r²SCAN gives TiYO3F (#12) (at T = 300 K) a cubic forces at classical thermal displacements percent of harmonic of 14, a four phonon percent of heat carrying phonons scattering of 7 and a tunnelling percent of conductivity of 11.

HSE12s predicts that a 2D slab of GeSeTe (+1% equibiaxial in-plane strain) has a calculated band gap of 0.0 eV.

r²SCAN predicts that FeBa3N3 (#176) has a field gradient Vzz (Ba) of 12.1 ×10²¹ V/m², a field gradient's asymmetry (Ba) of 0.15, a quadrupole coupling size (Ba) of 69.1 MHz, a highest NQR line (Ba) of 34.7 MHz, a field gradient Vzz (Fe) of -3.05 ×10²¹ V/m² and a field gradient's asymmetry (Fe) of 0.00.

r2SCAN+SOC predicts that PdPtCu2 (P4/mmm) (remark: doubtful: the cell and its end members may not have kept one structure) has an energy of mixing from PdCu and PtCu in the Pm-3m structure of -15.68 meV/atom.

r2SCAN+U gives Mo2LiO4 (#74) a net moment per magnetic atom with spins free to turn of 0.00 μB.

HSE06 predicts that melilite-type MgBa2Ge2O7 has a calculated least direct gap of 5.65 eV.

r2SCAN+SOC predicts that electrons in K3ErV2O8 (P-3m1) has a Seebeck coefficient at 600 K (doping 1e+18 per cm³) of -717 μV/K, a Seebeck coefficient at 600 K (doping 1e+19 per cm³) of -519 μV/K, a Seebeck coefficient at 600 K (doping 1e+20 per cm³) of -324 μV/K and a Seebeck coefficient at 600 K (doping 1e+21 per cm³) of -148 μV/K.

r2SCAN+rVV10 with HSE06 band edges gives a missing S atom in Ba2GeS4 (#62) (4c site at fractional coordinates (0.19, 0.25, 0.41), growth optimized for forming this defect) (remark: further charges may be stable; The perfect crystal gains by a distortion that a defect or a carrier set off in another calculation, so it is probably unstable at 0 K, and these numbers are for the undistorted form; From another starting structure this defect rearranged the whole cell, so a lower form exists, its energies are upper limits, and its levels may be wrong) a formation energy with Fermi level at valence band top (charge +2) of -1.48 eV, a formation energy with Fermi level at valence band top (charge +1) of -0.30 eV and a formation energy with Fermi level at valence band top (charge 0) of 0.96 eV.

In experiments on In2SrP2 (P63/mmc), the volume is 25.86 Å³/atom (90 K, diffraction). PBEsol predicts that In2SrP2 (#166) has a volume of 26 Å³/atom.

HSE06 predicts that the O self-interstitial in AgK2Sb3O9 (#201) (remark: further charges may be stable) has a transition level above valence band (+1/-1) of 1.11 eV and a transition level below conduction band (+1/-1) of 1.80 eV.

r2SCAN+SOC gives LaTe3 (Cmcm) (remark: The undoped crystal's own electrons and holes change the coefficient by 10 μV/K or more up to 10²¹ per cm³ at 300 K, up to 10²¹ at 600 K and up to 10²¹ at 900 K, and the second set's often at heavier doping and lower temperature too. Those values, of which some even have their sign reversed, hang on the overlap, and on giving electrons and holes the same relaxation time. r2SCAN can close a real gap. HSE06 gives these bands no gap) a undoped carriers of each sign (300 K) of 4.1e+21 per cm³, a undoped carriers of each sign (600 K) of 4.1e+21 per cm³ and a undoped carriers of each sign (900 K) of 4.1e+21 per cm³.

r²SCAN predicts that CuNaC2 (#123) has a field gradient Vzz (Na) of 1.87 ×10²¹ V/m², a field gradient's asymmetry (Na) of 0.00, a quadrupole coupling size (Na) of 4.69 MHz, a highest NQR line (Na) of 2.35 MHz, a field gradient Vzz (Cu) of -18.2 ×10²¹ V/m² and a field gradient's asymmetry (Cu) of 0.00.